Calculated properties

Crystal, Symmetry, Case, Functional, Remark, Formation energy [eV per atom], measured
RbAuI₃, C2/m, -, BLYP, it relaxed far from the starting structure, -0.75, -
LaTh3Te4, P4/mmm, -, r²SCAN+rVV10, -, -1.38, -
PrTbH₂I₄, P-6m2, -, r²SCAN+rVV10, -, -1.42, -
Na2CaHfTe4, P2/m, -, r2SCAN, -, -1.28, -
BaSrOTe, P4/nmm, 1 + 1 superlattice, MACE-MPA-0+D3(BJ) (machine-learned potential), -, -2.32, -
Na₃CeCr₂Se₆, C2/m, -, r2SCAN, -, -1.34, -
SrMn₅Cl₁₂, C2/m, -, r²SCAN+U+rVV10, -, -1.80, -
Y₃Pd₅Si, Imma, -, r2SCAN, -, -0.98, -
Ni6AlTe2, I4mm, -, r²SCAN+rVV10, -, -0.27, -
SrTiInSi₂, P2₁/m, -, r2SCAN, -, -0.56, -
Ru₄AlSn₃, Im-3m, -, SCAN, doubtful: it includes the strain energy of another functional's geometry, -0.24, -
Sr₆MgZr(BO₃)₆, R-3, -, r2SCAN, -, -3.09, -
Ac₂AlInTe₄, Pm, -, LDA, -, -1.06, -
Ho₃NTe₃, P2₁/c, -, HSE06, -, -1.71, -
YGaPbSi, P4/mmm, -, r2SCAN, -, -0.34, -
CaZnAsI, R-3m, -, r²SCAN+D4, doubtful: it includes the strain energy of another functional's geometry, -1.26, -
Tl2Te3, C2/c, -, HSE06, -, -0.22, "formation enthalpy = -90.2 kJ/mol (at 298 K, by electromotive force measurements)"
YScMg3, P-1, -, r2SCAN, -, 0.00, -
CoIn₂, Fm-3m, -, r2SCAN, -, 0.13, -
Er2CuB4O10, P21/c, -, r2SCAN, -, -2.87, -
pyrite-type MgSe₂, -, -, r2SCAN, -, -0.99, -
Zr₅Co₂Pt, I4/mcm, -, r2SCAN, -, -0.41, -
La₂CeYTi₂O₁₀, Pm, -, PBEsol, -, -3.42, -
Ru₃Ir₅, Cmmm, -, r2SCAN, -, -0.04, -
CrZrNbN₃, I4mm, -, SevenNet-0 (machine-learned potential), -, -0.99, -
YScGaAl, F-43m, -, r2SCAN, -, -0.51, -
C10H6Tl2F4N4, C2/m, -, mBEEF, doubtful: it includes the strain energy of another functional's geometry, -0.12, -
ZrWTe₄, P-1, -, r²SCAN+rVV10, -, -0.58, -
La₄InGaN₂, P-6m2, -, HSE06, -, -0.83, -
BiSiSe3, R-3, -, HSE06+D3, -, -0.46, -
Cs3TlGe2O7, C2/c, -, r2SCAN, -, -1.70, -
ErBiO4, C2/c, -, r2SCAN, -, -2.24, -